Simulation summary

DFT-r2SCAN run on CuGaSeTe (I212121) finished: volume = 24.5 Å³ per atom
r²SCAN+rVV10 run on HfTi4Se5Te5 (P3m1) finished: volume = 25.5 Å³ per atom
DFT-r2SCAN run on ordered La2Mg0.5Zn0.5 (P4/mmm) finished: volume = 32.0 Å³ per atom
r²SCANh run on rock-salt YbS (Fm-3m) finished: volume = 22.3 Å³ per atom; vs expt.: volume = 22.87 Å³/atom (diffraction)
DFT-r2SCAN run on Rb2PdF6 (P63mc) finished: volume = 16.6 Å³ per atom; vs expt.: Rb2PdF6 (Fm-3m): volume = 17.48 Å³/atom (diffraction)
r²SCAN+U run on CaMo2O4 (I41/amd) finished: volume = 12.8 Å³ per atom
vdW-DF-cx run on Cu2ZnSnSe4 (I-42m) finished: volume = 23.0 Å³ per atom; vs expt.: volume = 22.93 Å³/atom (diffraction)
DFT-r2SCAN run on RbMnOSe (Pmmn) finished: volume = 22.4 Å³ per atom
DFT-PBEsol run on Hf4AuHgC2 (P-6m2) finished: volume = 16.4 Å³ per atom
DFT-r2SCAN run on Sc2Ag3 (I4/mmm), at 10 GPa finished: volume = 17.5 Å³ per atom
DFT-r2SCAN run on Nb2MoAl12 (Cm) finished: volume = 16.5 Å³ per atom
r²SCAN+rVV10 run on Cu2Br3 (Cc) finished: volume = 24.2 Å³ per atom
HSEsol run on Dy4GaSbS9 (Aea2) finished: volume = 21.1 Å³ per atom; vs expt.: volume = 21.73 Å³/atom (293 K, diffraction)
r²SCAN+U run on Ni3NbO6 (P-1) finished: volume = 10.7 Å³ per atom
DFT-r2SCAN run on Sc4Rh5Ga (P4/mmm) finished: volume = 15.9 Å³ per atom
r²SCAN+rVV10 run on CaAl2(NH2)8 (Pc) finished: volume = 8.8 Å³ per atom
r²SCAN+U run on NaPu(CO3)2 (Pmc21) finished: volume = 11.6 Å³ per atom
r²SCAN+rVV10 run on Rb2LiNpCl6 (Fm-3m) finished: volume = 28.4 Å³ per atom
DFT-r2SCAN run on Sr3AuIn (C2/m) finished: volume = 36.8 Å³ per atom
MACE-MPA-0 (machine-learned potential) run on CoPdAg2In (P3m1), +1.6% biaxial strain in the (0001) plane finished: volume = 19.0 Å³ per atom
DFT-HSE06 run on Pt8Zr (I4/mmm) finished: volume = 15.6 Å³ per atom
DFT-r2SCAN run on Rb3ZnSn4 (Pmmn) finished: volume = 38.8 Å³ per atom
r²SCAN+U run on Rb2MnV2O7 (P42/mnm) finished: volume = 18.2 Å³ per atom
DFT-r2SCAN run on NaGaSi (P4/nmm) finished: volume = 20.6 Å³ per atom